Computed values

We ran r²SCAN on Ca2Au2PBi in P3m1 (at 4 GPa) and found that its min. optical phonon freq. at Γ (imag. as negative) is 50.42 1/cm.
When Cr2FePt9 in P4/mmm is calculated with PET-OMat-S (machine-learned potential), the V/N is 14.9 Å³ per atom.
We ran r²SCAN+rVV10 on Rb2PuCl5 in Pnma and found that its absolute local spin moment on Pu including SOC is 4.56 μB and its net μ_spin (SOC) is 4.86 μB per formula unit.
We ran r²SCAN on La2Pd4CuSi3 in P-4m2 and found that its ε_2^inter(3 eV) is 8.0 and its ε_2^inter(5 eV) is 7.3.
We ran r²SCAN on the 237Np nuclear gamma resonance (NGR) spectrum of RbCaNpBr6 in P-31c and found that its Np Mössbauer isomer shift with respect to NpAl2 is 29 mm/s.
We ran HSE on Fe2I5Br in P1 and found that its highest Fe on-site moment magnitude within atom-centered spheres is 3.82 μB, its highest I on-site moment magnitude within atom-centered spheres is 0.16 μB and its highest Br on-site moment magnitude within atom-centered spheres is 0.16 μB.
When KCuPO4 in P21 is calculated with r²SCAN+U, the V/N is 14.1 Å³ per atom. Experiment gives it a volume of 14.19 Å³/atom (diffraction).
When La2Rh3Al5 in Ibam is calculated with r²SCAN, the E_f is -0.84 eV/atom.
We ran r²SCAN+rVV10 on high-temperature clinoenstatite (MgSiO3) in C2/c and found that its B_0 is 125 GPa. Measurements on it find a bulk modulus of 106.4 GPa (high-pressure clinoenstatite, 300 K, isothermal, uncertainty 17 GPa).
We ran r²SCAN+rVV10 on 1L WSi2N4 in contact with Ir(110) and found that its unrelaxed interfacial cleavage energy is 0.717 J m⁻², its sheet-to-surface distance is 2.544 Å, its contact work function is 5.010 eV and its vacuum level shift on adding the 2D layer is -1.196 eV.
We ran r²SCAN+rVV10 on the 121Sb nuclear gamma resonance (NGR) spectrum of SrCuAgSb2 in I-4m2 and found that its Sb Mössbauer isomer shift with respect to InSb is 0.32 mm/s, its eQV_zz(Sb) is -11.69 mm/s, its main component V_zz of the EFG tensor at Sb is 26.7 ×10²¹ V/m² and its η_Q(Sb) is 0.04.
When Cs2RbTl3Br6 in C2/m is calculated with r²SCAN+rVV10, the energy above the convex hull is 42 meV atom⁻¹, the cohesive energy (E_coh) is 2.98 eV/atom, the calculated density is 4.98 g/cc and the heat of formation with spin-orbit effects included is -1.408 eV/atom.
When Sn2O3 in C2/m is calculated with r²SCAN+rVV10, the calculated energy band gap is 1.51 eV.
We ran HSE on NaFeF3 (0 0 1) in Cmcm (top layer F, then Fe, from the bulk band edges) and found that its E_vac − E_CBM is 2.01 eV.
We ran r²SCAN+U on the random-alloy phase of (FexGa1−x)2O3 (x = 0.375) in R-3c and found that its heat of mixing is 18.6 meV atom⁻¹, its interaction parameter of mixing Ω_mix is 0.198 eV per shared site, its calculated density is 5.96 g/cc and its (V − V_Vegard)/V_Vegard is 0.4 %.
We ran r²SCAN on Sc3NiPt2In3 in P-62m and found that its ρλ figure of merit along the worst transport axis is 20.9 ×10⁻¹⁶ Ω m².
We ran r²SCAN on Sr4InGa2 in R-3m and found that its wavelength of the reflectance dip is 650 nm and its reflectivity at the dip is 57 %.
When Ti3SiC2 in P63/mmc is calculated with r²SCAN, the calculated density is 4.51 g/cc, the E_compound − E_competing phases is -9 meV atom⁻¹, the cohesive energy (E_coh) is 6.59 eV/atom and the electronic DOS g(E_F) is 0.36 per eV per atom. When it is measured, the density is 4.51 g/cm³ (ceramic, bulk density, near fully dense, minor TiC and TiSi2, immersion).
We ran r²SCAN with HSE06 band edges on vanadium on the Mg site in wurtzite-derived Mg2PN3 and found that its trap level E_t − E_v (0/-) is 4.11 eV and its trap depth E_c − E_t (0/-) is 0.95 eV.
When trigonal Mn3B7O13F boracite is calculated with r²SCAN+U (remark: without LO-TO splitting), the highest phonon wavenumber at q = 0 (without LO–TO splitting) is 1390 1/cm.
We ran r²SCAN on CoMnN2 in I-42d and found that its avg. Bader charge (Co) is 1.11 e, its avg. Bader charge (Mn) is 1.50 e and its avg. Bader charge (N) is -1.30 e.
When Hf2PdZn in P4/mmm is calculated with r²SCAN, the L* is 80, the CIE 1976 a* coordinate is -1, the b* value is 9 and the colour coordinate C* (CIELAB) is 9.
When NiFeO3 in R3 is calculated with r²SCAN+U, the phonon free energy F_ph(50 K) is 68 meV atom⁻¹, the phonon free energy F_ph(100 K) is 67 meV atom⁻¹, the phonon free energy F_ph(200 K) is 61 meV atom⁻¹, the phonon free energy F_ph(298 K) is 47 meV atom⁻¹, the phonon free energy F_ph(600 K) is -31 meV atom⁻¹ and the phonon free energy F_ph(1000 K) is -189 meV atom⁻¹.
We ran r²SCAN shifted to the HSE06 gap on RaSrP6 in Cm and found that its refractive index at 8° from [001] at a wavelength of 589 nm is 3.31, its refractive index along the b axis at 589 nm is 3.60 and its refractive index at 589 nm nearly normal to the bc plane is 3.71.
When Cs3Y2USe6 in C2/m is calculated with r²SCAN+rVV10, the m*_DOS (electrons) is 0.88 m₀, the electron effective density of states (Nc) at 300 K is 2.1e+19 per cm³, the energy difference from the first conduction band to the next with the same spin is 0.01 eV, the hole mass is 23 m₀, the density-of-states mass m_d* for holes is 12 m₀ and the effective density of states at the valence band edge at 300 K is 1.1e+21 per cm³.
When holes in C8HCsN4O2 in P-1 is calculated with r²SCAN + SOC, the absolute Seebeck coefficient S(T = 600 K) at doping level N = 1e+18 cm⁻³ is 740 μV/K, the absolute Seebeck coefficient S(T = 600 K) at doping level N = 1e+19 cm⁻³ is 542 μV/K, the absolute Seebeck coefficient S(T = 600 K) at doping level N = 1e+20 cm⁻³ is 344 μV/K and the absolute Seebeck coefficient S(T = 600 K) at doping level N = 1e+21 cm⁻³ is 146 μV/K.
We ran r²SCAN+D3(BJ)-ATM+SOC on HfNbPd in P4/nmm and found that its V/N is 17.9 Å³ per atom.
When Ba3Ti2O7 in Fmm2 is calculated with r²SCAN, the C11 is 219 GPa, the C12 is 76.0 GPa, the C13 is 9.5 GPa, the C22 is 204 GPa, the C23 is 74.1 GPa and the C33 is 186 GPa.
We ran r²SCAN on the 99Ru nuclear gamma resonance (NGR) spectrum of YbRuIrSi2 in I-4m2 and found that its chemical isomer shift of Ru relative to ruthenium metal is -0.34 mm/s, its eQV_zz(Ru) is 0.18 mm/s, its main component V_zz of the EFG tensor at Ru is 2.36 ×10²¹ V/m² and its η_Q(Ru) is 0.00.
We ran r²SCAN on the (010) surface of Bi6Ti3RuO18 in P1 (ending in 3 O (out of 4 O) over 2 O and 3 Bi and, on the other side, ending in O (out of 4 O) over 2 O) and found that its average surface energy is 0.97 J m⁻² and its average of the principal surface stresses (mean of both faces, tension positive) is -0.2 N/m.
We ran GGA-PBEsol on RbLiRhF6 in P312 and found that its min. optical phonon freq. at Γ (imag. as negative) is 60.76 1/cm.
We ran r²SCAN on Ba2Be2HfO6 in R-3m and found that its m*_DOS (electrons) is 1.7 m₀, its electron effective density of states (Nc) at 300 K is 5.4e+19 per cm³, its gap to the next-higher conduction band is 0.02 eV, its hole mass is 1.3 m₀, its density-of-states mass m_d* for holes is 1.6 m₀ and its effective density of states at the valence band edge at 300 K is 5.2e+19 per cm³.